Simulation summary

Formula, Symmetry, System, Method, Remark, Volume [Å3/atom], measured
Ni5SiS2, I4/mmm, -, r2SCAN+rVV10, -, 13, -
Ba2AgBi, Cmcm, -, r2SCAN+rVV10, -, 43, -
VWZn, "P3m1, #156", -2% (11-20) biaxial strain, SevenNet-0 (machine-learned potential), -, 14, -
GeBi2Se, "I4/mmm, #139", -, r2SCAN+D4, -, 28, -
TiVSn2S8, "P2/m, #10", -1% (001) biaxial strain, r2SCAN+D3(BJ), -, 20, -
WSTe, R3m, -, PET-MAD-S 1.6+D3(BJ) (machine-learned potential), -, 21, -
CaY2H6, Immm, -, r2SCANh, -, 12, -
CdNiSnSe4, "I-4, #82", -, DFT-PBEsol, not the ground state, 25, -
YBiC3N6, "R3c, #161", -, MACE-MPA-0 (machine-learned potential), -, 17, -
K2Ge(OH)6, R-3, -, DFT-r2SCAN, -, 10, -
Li8MgNi, "R-3m, #166", -, DFT-r2SCAN, -, 19, -
ZrRhPdAl, I-4m2, -, DFT-r2SCAN, -, 16, -
MgSi4C4, "P63/mmc, #194", -, DFT-HSE06, -, 11, -
In2V3Cl8, "C2/m, #12", -, r2SCAN+U+rVV10, -, 27, -
sodalite-type Li4Be3(AsO4)3Cl, -, -, DFT-r2SCAN, -, 12, "volume 12.15 Å³/atom (298 K, diffraction)"
HfZrCoNi, "Amm2, #38", -, SevenNet-0 (machine-learned potential), -, 16, -
rock-salt PbSe, Fm-3m, -, r2SCAN+rVV10, -, 29, "volume 28.67 Å³/atom (298 K, diffraction)"
GeCl3, "R-3, #148", -, r2SCAN+D3(BJ), -, 30, -
LaYGaSn, "Amm2, #38", -, DFT-r2SCAN, -, 28, -
Sc2HfN3, "Immm, #71", -, HSE12s, -, 11, -
W3PoTe12O48, P-1, -, r2SCANh, -, 12, -
Hf2Sn2S2Se5Te, P3m1, 2 + 2 superlattice, rev-vdW-DF2, -, 25, -
GdGa0.875Sc0.125O3, "Pnma, #62", random solid solution, DFT-r2SCAN, -, 11, -
Yb5Ir3, "P4/ncc, #130", -, DFT-r2SCAN, -, 23, -
defect stannite HgIn2Te4, -, -, optB86b-vdW, -, 35, HgIn2Te4 (I-4): volume 33.81 Å³/atom (diffraction)
ZrMo2O8, C2/c, -, PET-OMat-S (machine-learned potential), -, 14, volume 13.00 Å³/atom (diffraction)
Fe13Ir3, "P4/mmm, #123", -, DFT-r2SCAN, -, 12, -
Hf2Co17, "R-3m, #166", -, DFT-r2SCAN, -, 12, -
Hf4ZrSnN8, "Amm2, #38", -, DFT-PBEsol, -, 12, -
Y2Pd4GaGe3, "P-4m2, #115", -, DFT-r2SCAN, -, 18, -
Cs3Ag2AcF9, P-3m1, -, DFT-r2SCAN, -, 20, -
Ti2TcRu, Fm-3m, -, DFT-r2SCAN, -, 15, -